First-principles data

WC predicts that rock-salt InN (space group Fm-3m) has an enthalpy of formation of 0.2 eV atom⁻¹. When InN (P63mc) is measured, the formation enthalpy is -4.8 kcal/mol (298 K).
PET-OMAD-S (machine-learned potential) predicts that W₂Al₃ (space group I4/mmm, tetragonal) has an enthalpy of formation of 0.1 eV atom⁻¹.
r2SCAN+D4 gives (S₆)₂(SCl₃)(AsCl₆) (space group R3, rhombohedral) an enthalpy of formation of -0.2 eV atom⁻¹.
r²SCAN gives Be₄Cr₃O₁₃ (space group P4̄, tetragonal) an enthalpy of formation of -2.1 eV atom⁻¹.
r2SCAN+rVV10 gives Sr₃PbSe (space group Pm3̄m, cubic) an enthalpy of formation of -1.1 eV atom⁻¹.
BLYP predicts that MgGa2GeN4 (space group I-4) (remark: doubtful: it includes the strain energy of another functional's geometry) has an enthalpy of formation of -0.4 eV atom⁻¹.
r²SCAN gives Na3Li(O2)2 (space group P-6m2) an enthalpy of formation of -1.2 eV atom⁻¹.
r²SCAN predicts that Sr₅CdPb₃ (space group P6₃/mcm, hexagonal) has an enthalpy of formation of -0.6 eV atom⁻¹.
GGA-PBE predicts that NiPt (space group R-3m) has an enthalpy of formation of -0.1 eV atom⁻¹. In experiments on NiPt (P4/mmm), the formation enthalpy is -19 kJ/mol (298 K, calorimetry).
r2SCAN+rVV10 predicts that PtRh (space group R3̄m, rhombohedral) (remark: doubtful: it includes the strain energy of another functional's geometry) has an enthalpy of formation of 0.0 eV atom⁻¹.
HSE predicts that Nd₃NbO₇ (space group Cmcm, orthorhombic) has an enthalpy of formation of -3.3 eV atom⁻¹.
PBE+D3(BJ) gives ReVS₃Te (space group P3m1, trigonal) an enthalpy of formation of -0.6 eV atom⁻¹.